Experimental results

## Ni3As2O8 (Cmce, Z = 4, diffraction)
Experimental results
unit cell volume: 546.5 Å³, or 10.51 Å³ per atom